Computed values

1. B2 ScPt: r2SCAN+D3 formation enthalpy -1.31 eV/atom; vs measured: formation enthalpy -209.6 kJ/mol
2. CsCd₂InTe₄ [#152]: HSE06 formation enthalpy -0.67 eV/atom